First-principles data

Q: What does r2SCAN meta-GGA give for NiPd7Al8 (R3)?
A: The DOS near E$_F$ (about ±0.4 eV) is 0.286 states/eV per atom and the ΔE$_{mix}$ vs. P213 PdAl and P213 NiAl is 11.68 meV per atom.

Q: What does r2SCAN with HSE06 band edges give for Mg on Al's site in GaAlP2 (P-4m2) (in the growth that favours it most)?
A: The energy of defect formation with the Fermi level at the gap centre is 0.63 eV.

Q: What does r2SCAN+rVV10 with HSE06 band edges give for the $\mathrm{V_{S}}$ defect in Cd$_5$TeS$_4$ (I-4m2) (Wyckoff position 4f (0, 0.5, 0.64), growth conditions most favorable for the defect)?
A: The energy of defect formation with the Fermi level at the gap centre is 1.29 eV.

Task: estimate the HSE06 hybrid DFT result for Li$_4$CuSi (P4/mmm).
Answer: formation energy 0.16 eV per atom

Q: What does r2SCAN meta-GGA give for BaLu$_2$S$_4$ (Pnma)?
A: The magnetic moment per atom is 0.00 μB/atom.

Task: estimate the r2SCAN meta-GGA result for ScFeCoSi$_2$ (I-4m2).
Answer: Sc-site V$_{zz}$ -2.19 ×10²¹ V/m², η of the EFG at Sc 0.00, magnitude of C$_Q$(Sc) 11.6 MHz, highest Sc NQR frequency 2.50 MHz, Fe-site V$_{zz}$ 0.42 ×10²¹ V/m² and η of the EFG at Fe 0.00

Q: What does DFT-LDA give for Zn$_6$SeTe$_5$ (R3)?
A: The formation energy is -0.45 eV per atom.

Q: What does r2SCAN meta-GGA give for YNiGe$_2$ (Cmcm)?
A: The single-crystal elastic constant C11 is 151 GPa, the single-crystal elastic constant C12 is 79.0 GPa, the single-crystal elastic constant C13 is 71.6 GPa, the single-crystal elastic constant C22 is 173 GPa, the single-crystal elastic constant C23 is 111 GPa and the single-crystal elastic constant C33 is 152 GPa.

Task: estimate the r2SCAN+rVV10 result for Ca$_3$Al$_2$Sb$_4$ (Pnnm).
Answer: formation energy -0.84 eV per atom

Q: What does the RPA on the volume (on r2SCAN's orbitals) give for aluminium tetraoxycarbide (Cmc2$_1$)?
A: The volume in the random-phase approximation is 12.55 Å^3/atom.
Experiment gives Al4CO4 (Cmc21) a volume of 12.46 Å³/atom (diffraction).

Task: estimate the HSEsol result for SrAgP (P6$_3$/mmc) (keeping the BaAgP lattice).
Answer: theoretical band gap 0.34 eV

Q: What does HSE06 hybrid DFT give for LuFeZn$_4$ (F-43m)?
A: The theoretical band gap is 0.00 eV.

Task: estimate the HSE06 + SOC result for conduction electrons in AgCuAl$_2$Te$_4$ (I-4).
Answer: Seebeck coefficient α for a doping density of 1e+18/cm³ at 300 K -256 μV/K, Seebeck coefficient α for a doping density of 1e+19/cm³ at 300 K -101 μV/K, Seebeck coefficient α for a doping density of 1e+20/cm³ at 300 K -68 μV/K and Seebeck coefficient α for a doping density of 1e+21/cm³ at 300 K -54 μV/K

Q: What does r2SCAN+rVV10 give for cubic NaI(100) deposited on tetragonal SnF$_4$(001)?
A: The work of separation W$_{sep}$ is 0.16 J/m2, the shortest interatomic distance across the interface is 2.38 angstrom and the interfacial dipole shift is -0.98 eV.

Q: What does r2SCAN meta-GGA give for Be$_2$Si$_2$AsP$_3$ (C2)?
A: The single-crystal elastic constant C46 is 0.5 GPa.

Task: estimate the rVV10 result for AlBN$_2$ (P-4m2) (uniaxially strained by -4.5% along [100]).
Answer: total energy per atom referenced to zero strain 29.88 meV per atom and longitudinal stress in uniaxial tension (+) or compression (−) -26.52 GPa

Q: What does PET-OMat-S (machine-learned potential) give for GaVSe$_4$ (P1)?
A: The K$_0$ is 47 GPa.

Task: estimate the r2SCAN meta-GGA result for YScAu$_2$Cd$_2$ (P4mm) (SL with (m, n) = (4, 4)).
Answer: DOS near E$_F$ (about ±0.4 eV) 0.474 states/eV per atom

Q: What does r2SCAN+U give for Sr$_3$Ca$_5$Mn$_7$TiO$_{24}$ (Cm)?
A: The electron effective mass along the c axis is 0.35 m_e, the electron mass parallel to the a-axis is 0.67 m_e and the b-axis electron effective mass is 0.67 m_e.

Task: estimate the r2SCAN+U result for Ba15CaCu8O24 (C2).
Answer: volume 16.8 Å^3/atom

Task: estimate the r2SCAN meta-GGA result for Ti$_4$ZnGa$_3$ (Fmmm).
Answer: magnetic moment per atom 0.00 μB/atom

Task: estimate the r2SCAN meta-GGA result for the $\mathrm{V_{Gd}}^{0}$ defect in weberite-type Gd$_3$NbO$_7$ (C222$_1$) (8c site (0.23, 0.27, 0.76), under Gd-rich conditions).
Answer: E$_f$ 11.80 eV

Q: What does r2SCAN meta-GGA give for SrTiSi$_2$O$_7$ (Cmcm)?
A: The calculated density is 3.68 g/cm^3, the energy relative to competing phases is 13 meV per atom and the cohesive energy E$_c$ is 6.46 eV per atom.

Q: What does r2SCAN meta-GGA give for La$_3$Au$_2$In$_3$ (P-62m)?
A: The magnitude of C$_Q$(In) is 172 MHz and the highest In NQR frequency is 28.6 MHz.

Task: estimate the r2SCAN+U result for lutetium chromite (Pnma) (evaluated at temperature T = 300 K).
Answer: ω at 50% κ$_{ph}$ accumulation (100 nm grains) 77 cm^-1 and ω at 90% κ$_{ph}$ accumulation (100 nm grains) 311 cm^-1

Q: What does r2SCAN shifted to the HSE06 gap give for MgCd$_2$F$_6$ (P4$_2$/mnm)?
A: The n$_∞$ is 1.48, the electronic dielectric constant is 2.20, the refractive index at 589 nm is 1.49, the birefringence in the long-wavelength limit is 0.024, the Δn(589 nm) is 0.025 and the V-number is 75.

Q: What does r2SCAN meta-GGA give for LaTiAs2 (R-3m)?
A: The magnitude of C$_Q$(Ti) is 7.22 MHz, the highest Ti NQR frequency is 1.55 MHz, the As-site V$_{zz}$ is -0.30 ×10²¹ V/m², the η of the EFG at As is 0.00, the magnitude of C$_Q$(As) is 2.24 MHz and the highest As NQR frequency is 1.12 MHz.

Q: What does r2SCAN meta-GGA give for Sc10C3Sb4 (I4/mmm)?
A: The formation energy is -0.94 eV per atom.

Q: What does r2SCAN+rVV10 give for orthorhombic AlGaN$_2$(010) deposited on hexagonal Co(10-11) (remark: this method missed its lab check)?
A: The static dielectric constant ε$_⊥$ of the film perpendicular to its plane is 8.77.

Task: estimate the r2SCAN meta-GGA result for Ba$_{12}$Ag$_6$Al (Im-3).
Answer: theoretical band gap 0.00 eV

Q: What does r2SCAN+rVV10 give for Tl$_3$PmSm$_2$S$_6$ (C2/m)?
A: The formation energy is -1.70 eV per atom.

Task: estimate the r2SCAN meta-GGA result for BaAu2Ga2 (I4/mmm).
Answer: formation energy -0.62 eV per atom